Computed values

Formula	Symmetry	Case	Functional	Remark	Result	measured
vanadium pentoxide	Fdd2	-	r2SCAN	-	E_f -2.43 eV atom⁻¹	V2O5 (Pmmn): formation enthalpy = -373 kcal/mol (298 K)
K2Zn(N3)4	P-4	-	r2SCAN	-	E_f 0.10 eV atom⁻¹	-
ordered Sn0.5Si0.5	F-43m	-	PBEsol	doubtful	direction-averaged CLTE at 300 K 4.437 ×10⁻⁶ K⁻¹	-
TiWCuNi	F-43m	cell parameters taken from TiWMoNi	PBE	-	net magnetization 0.15 μB/atom	-
Na3SrMnO5	P1	double counting: following, kelvin: 1200	PBEsol+DMFT at 1200 K, paramagnetic	-	Eg (DMFT, paramagnetic) 0.7 eV; maximum single-axis long-lived local moment of the paramagnetic phase from DMFT 2.1 μ_B; largest equal-time local moment along one axis in DMFT 2.48 μ_B	-
Cu2InAlO4	P-3m1	neutral In-on-Al antisite, 32-atom cell, from the pure elements	PBE	doubtful: it includes the strain energy of another functional's geometry	E_f 3.97 eV	-
AlB2-type VB2	P6/mmm	+0.75% uniaxial strain along [11-20]	r2SCAN	-	electron-phonon resistivity at 300 K 8.3 μΩ-cm	unstrained VB2 (P6/mmm): resistivity = 16 μΩ cm
2H-SiC	P63mc	at 2 GPa	PBEsol	-	C33 557.6 GPa; C44 150.8 GPa; ν (Hill average) 0.182; longitudinal wave velocity of the polycrystalline aggregate 12.14 km s⁻¹; polycrystalline shear wave velocity 7.568 km s⁻¹; elastic-constant Debye temperature TD 1143 K	SiC (3C, F-43m) at ambient pressure: Debye temperature = 1200 K (300 K); SiC (phase not stated) at ambient pressure: Poisson's ratio = 0.19 (bulk value), longitudinal speed of sound = 11400 m/s, transverse speed of sound = 7.57 km/s (typical polycrystalline ceramic, density 3.16 g/cm3)
phosphorus	Imma	-	PBE	-	volume per atom 16.0 Å3/atom	P (Cmce): volume = 19.03 Å³/atom (293 K, diffraction)
RuOCl2·2H2O	C2/m	-	r2SCAN+rVV10	-	crystallographic density Dx 3.12 g/cm3; cohesive energy Ec 3.76 eV atom⁻¹	-
LiMnMo2O8	P1	-	r2SCAN+U	-	net magnetization 0.00 μB/atom	-
BaAuSnBi	Cmcm	-	r2SCAN+rVV10	-	theoretical band gap 0.00 eV	-
HgC2O2N2	Cmce	-	r2SCAN	-	crystallographic density Dx 4.26 g/cm3; formation energy with respect to competing phases 978 meV per atom; cohesive energy Ec 4.03 eV atom⁻¹	density = 4.42 g/cm³ (fulminate)
CrB-type vanadium monoboride	-	-	r2SCAN	-	minimum optical phonon frequency ω_min at the Γ point (imaginary modes negative) 286.7 cm⁻¹	-
RbAgPd2F6	R32	-	r2SCAN	-	crystallographic density Dx 5.76 g/cm3; formation energy with respect to competing phases 26 meV per atom; cohesive energy Ec 3.42 eV atom⁻¹	-
Rh2CuAl	P4/mmm	-	PET-OMAD-S (machine-learned potential)	-	volume per atom 12.7 Å3/atom	-